crystal; space group; system; theory; remark; result; experimental value
amorphous Hf–La–Sc–O (24.3 at.% Hf, 7.7 at.% La, 3.2 at.% Sc and 64.9 at.% O); -; -; r2SCAN+rVV10; a learned potential made the glass; "density 8.361 g/cm³; Young's modulus 123.073 GPa; mean coordination of the cations 6.534; mean bond length 2.211 Å; formation energy -3.760 eV/atom"; -
NaCl-type BaO; -; P(O) defect, 1 in every 16 substituted; HSE06; -; "calculated widest gap near the Fermi level 1.997 eV; calculated gap between filled and empty levels 0.000 eV; net spin moment of the cell 1 μB; largest spin moment on one atom 0.330 μB"; undoped BaO (Fm-3m): band gap = 3.95 eV
LiLaBi₂; P4/nmm, #129; -; r2SCAN+rVV10; -; "absorption of a small sphere in water (400 to 700 nm) 13 μm²/μm³; absorption of a small sphere in water (700 to 1350 nm) 9.3 μm²/μm³"; -
Li₂CdSiSe₂STe; Cm, #8; -; r2SCAN; -; "shortest distance from Te to its first shell of neighbours 2.515 Å; longest distance from Te to its first shell of neighbours 2.826 Å"; -
LaO(O₂); Cmcm, #63; -; r2SCAN; -; distance to the next valence band of its spin 0.20 eV; -
HfCoCuSi₂; I4̄m2, #119; -; r2SCAN; -; formation energy -0.52 eV per atom; -
BeHg₃Te₄; I4̄2m, #121; (1 0 0) facet, thickness t = 6.3 Å; PBEsol; -; surface electron affinity 4.30 eV; -
InYPo₂; R3̄m, #166; -; PBEsol; -; formation energy -0.72 eV per atom; -
Fr₂NaRuF₆; Fm3̄m, #225; -; r2SCAN; -; site moments (Ru) 0.64 μB; -
CaScAu₂Ga₂; P3̄m1, #164; P = 4 GPa; r2SCAN; -; "lattice constant a 4.431 Å; lattice constant c 6.755 Å; density 8.941 g/cm³; mean distance to the nearest neighbour 2.728 Å; shortest distance from Sc to its first shell of neighbours 2.934 Å; longest distance from Sc to its first shell of neighbours 2.945 Å"; -
BeZn₂Te₃; Cmc2₁, #36; -; r2SCAN; -; lowest optical phonon at the zone centre (negative if imaginary) 49.46 cm⁻¹; -
Na₂AgF₄; P2₁/c, #14; -; r2SCAN; -; "rms displacement at 298 K (Na, a) 0.129 Å; rms displacement at 298 K (Na, b) 0.133 Å; rms displacement at 298 K (Na, c) 0.131 Å; rms displacement at 298 K (Ag, a) 0.116 Å; rms displacement at 298 K (Ag, b) 0.113 Å; rms displacement at 298 K (Ag, c) 0.113 Å"; -
InTaSe2; P-6m2; (10-10) surface, ending in half a plane of InSe2 over Ta; r2SCAN; -; work function 4.63 eV; -
SnSO₄; P1̄, #2; -; GW (G0W0@r2SCAN); -; "calculated least direct gap 5.67 eV; quasiparticle weight at valence top 0.81; quasiparticle weight at conduction bottom 0.83; calculated band gap with spin-orbit coupling 5.59 eV; calculated least direct gap with spin-orbit coupling 5.64 eV"; -
Ba₂AlH₇; C2/c, #15; -; r2SCAN; -; mean electron effective mass 1.50 electron masses; -
Hf₂Ni₂Zn; P4/mbm, #127; -; r2SCAN; -; "nearest neighbours (Ni–Ni) 2.48 Å; nearest neighbours (Hf–Ni) 2.56 Å; nearest neighbours (Ni–Zn) 2.73 Å"; -